HSE06 predicts that tetragonal AgZnNbO₄ (space group I4̄) has a m_e* of 0.62 m₀. r²SCAN+rVV10 predicts that amorphous LiNbO3 (remark: a learned potential made the glass) has a ⟨Z*⟩ of Li of 1.19 e, a ⟨Z*⟩ of Nb of 5.23 e and a ⟨Z*⟩ of O of -2.14 e. r²SCAN gives orthorhombic MgNiAl₂ (space group Cmcm) a formation energy per atom of -0.37 eV per atom. r²SCAN+rVV10 gives the Cu(001)–Ti-terminated Ti₃AlC₂(0001) interface a work of interfacial separation per unit area of 4.21 J/m2, a work of adhesion (limited to the metal's work of cohesion) of 4.04 J/m2, a contact angle (CA) of 0 ° and an interfacial distance of 2.14 Å. r²SCAN gives orthorhombic La₇Ir₂Te₂ (space group Imm2) a worst-axis ρ_0λ of 112 ×10⁻¹⁶ Ω m² and a spin polarization of the current of 30 %. r²SCAN gives La3Ni2Rh6Pt (space group R-3m) an average volume per atom of 17.5 Å³/atom. rSCAN predicts that cubic Hg₃Te₂I₂ (space group I2₁3) has an average volume per atom of 37.4 Å³/atom. Measurements on Hg3Te2I2 (C2/c) find a volume of 34.77 Å³/atom (diffraction). r²SCAN predicts that monoclinic Pd₈GeBi₂ (space group C2/m) has a bismuth 6s occupation number per atom of 1.7, an occupied Bi 6s band centre relative to E_F of -11.33 eV, a bismuth 6p occupation number per atom of 3.1 and an occupied Bi 6p band centre relative to E_F of -4.01 eV.